Calculated properties

fcc aluminum (Al) by PET-OMAD-S (machine-learned potential) -> isotropically averaged linear thermal expansion coefficient (TEC) at 300 K 17.59 ppm/K, Grüneisen γ(300 K) 1.842, Cp (300 K) 23.43 J/(mol K), entropy at 298.15 K 26.49 J/(mol K); vs observed: linear thermal expansion coefficient 24 10⁻⁶/K (fcc), Grüneisen parameter 2.2 (295 K, from tabulated expansion), heat capacity 24.4 J/(mol K) (298.15 K, evaluated compilation), standard entropy 28.275 J/(mol K) (298.15 K)
Pd (space group Fm-3m) by PET-OMAD-S (machine-learned potential) -> isotropically averaged linear thermal expansion coefficient (TEC) at 300 K 12.95 ppm/K, Grüneisen γ(300 K) 2.938, Cp (300 K) 24.64 J/(mol K), entropy at 298.15 K 35.48 J/(mol K); vs observed: linear thermal expansion coefficient 11.1 10⁻⁶/K (fcc, 273 to 373 K), Grüneisen parameter 2.2 (fcc, low-temperature limit, electronic), heat capacity 25.9 J/(mol K) (273 to 373 K), standard entropy 37.6 J/(mol K) (298.15 K, evaluated compilation)
CaPbS2 (calcium lead sulfide) (space group P4/mmm, tetragonal) by DFT (PBEsol) -> isotropically averaged linear thermal expansion coefficient (TEC) at 300 K 14.72 ppm/K, Grüneisen γ(300 K) 1.674, Cp (300 K) 96.96 J/(mol K), entropy at 298.15 K 145.52 J/(mol K)
B2 IrAl (space group Pm-3m, cubic) by DFT (PBEsol) -> isotropically averaged linear thermal expansion coefficient (TEC) at 300 K 7.837 ppm/K, Grüneisen γ(300 K) 2.101, Cp (300 K) 45.42 J/(mol K), entropy at 298.15 K 54.80 J/(mol K)